DFT results

r2SCAN+SOC run on Ca3Ni7Cu2 (R-3m) finished: spin-only saturation magnetization μ₀M_s = 0.10 T
r2SCAN+SOC run on MgCr2HfS6 (R3) finished: spin-only saturation magnetization μ₀M_s = 0.37 T
r2SCAN+SOC run on Fe2Ni6Ir (C2/m) finished: spin-only saturation magnetization μ₀M_s = 1.26 T
r2SCAN+SOC run on Ti3VIr2 (P-3m1) finished: spin-only saturation magnetization μ₀M_s = 0.12 T
r2SCAN+SOC run on Ti5MnSb2 (I4/mcm) finished: spin-only saturation magnetization μ₀M_s = 0.10 T
r2SCAN+SOC run on VCr3Ir12 (P4/mmm) finished: spin-only saturation magnetization μ₀M_s = 0.23 T
r2SCAN+SOC run on Sc2Ni9Al (P4/mmm) finished: spin-only saturation magnetization μ₀M_s = 0.17 T
r2SCAN+SOC run on MnCoGe (Pnma) finished: spin-only saturation magnetization μ₀M_s = 1.20 T; vs observed: saturation moment per atom = 1.287 μB (orthorhombic TiNiSi-type, literature measurement)
r2SCAN+SOC run on MnCuAl2 (P4/mmm) finished: spin-only saturation magnetization μ₀M_s = 0.63 T
r2SCAN+SOC run on VMnNi14 (P4/mmm) finished: spin-only saturation magnetization μ₀M_s = 0.73 T
r2SCAN+SOC run on Ni7Rh2Pd (P-1) finished: spin-only saturation magnetization μ₀M_s = 0.75 T
r2SCAN+SOC run on MnFe2 (Cmcm) finished: spin-only saturation magnetization μ₀M_s = 2.79 T
r2SCAN+SOC run on Fe6Ni5Rh (Cmmm) finished: spin-only saturation magnetization μ₀M_s = 1.82 T
r2SCAN+SOC run on o-Fe3B finished: spin-only saturation magnetization μ₀M_s = 2.10 T; vs observed: Fe3B (tetragonal, I-4): saturation magnetisation = 1.61 T (298 K)
r2SCAN+SOC run on Ti2MnFe (P4/mmm) finished: spin-only saturation magnetization μ₀M_s = 0.15 T
r2SCAN+SOC run on Mn3Ni12Zn (P4/mmm) finished: spin-only saturation magnetization μ₀M_s = 1.16 T
r2SCAN+SOC run on ScZrCo4 (F-43m) finished: spin-only saturation magnetization μ₀M_s = 0.54 T
r2SCAN+SOC run on FeCoNi2 (I4/mmm) finished: spin-only saturation magnetization μ₀M_s = 1.59 T
r2SCAN+SOC run on TaFeCo (Imma) finished: spin-only saturation magnetization μ₀M_s = 0.94 T
r2SCAN+SOC run on TiTa2Mn3 (P4/mmm) finished: spin-only saturation magnetization μ₀M_s = 0.08 T
r2SCAN+SOC run on Cu2InCrO4 (P-3m1) finished: spin-only saturation magnetization μ₀M_s = 0.36 T
r2SCAN+SOC run on Fe3CoRh2 (Cmmm) finished: spin-only saturation magnetization μ₀M_s = 2.06 T
r2SCAN+SOC run on LaZrNi10 (Pmmm) finished: spin-only saturation magnetization μ₀M_s = 0.24 T
r2SCAN+SOC run on Fe14NiRh (Cmmm) finished: spin-only saturation magnetization μ₀M_s = 2.42 T
r2SCAN+SOC run on CrMn3Ni12 (P4/mmm) finished: spin-only saturation magnetization μ₀M_s = 1.31 T
r2SCAN+SOC run on NaV4O8 (Cm) finished: spin-only saturation magnetization μ₀M_s = 0.40 T
r2SCAN+SOC run on MnNi6Zn2 (Fmmm) finished: spin-only saturation magnetization μ₀M_s = 0.75 T
r2SCAN+SOC run on Y2CoOs3 (R-3m) finished: spin-only saturation magnetization μ₀M_s = 0.12 T
r2SCAN+SOC run on CrNi3Pd12 (P4/mmm) finished: spin-only saturation magnetization μ₀M_s = 0.15 T
r2SCAN+SOC run on LaCoNiGe2 (I-4m2) finished: spin-only saturation magnetization μ₀M_s = 0.22 T
r2SCAN+SOC run on KVBrCl4 (C2/m) finished: spin-only saturation magnetization μ₀M_s = 0.06 T
r2SCAN+SOC run on Fe6Pd5Au (Immm) finished: spin-only saturation magnetization μ₀M_s = 1.44 T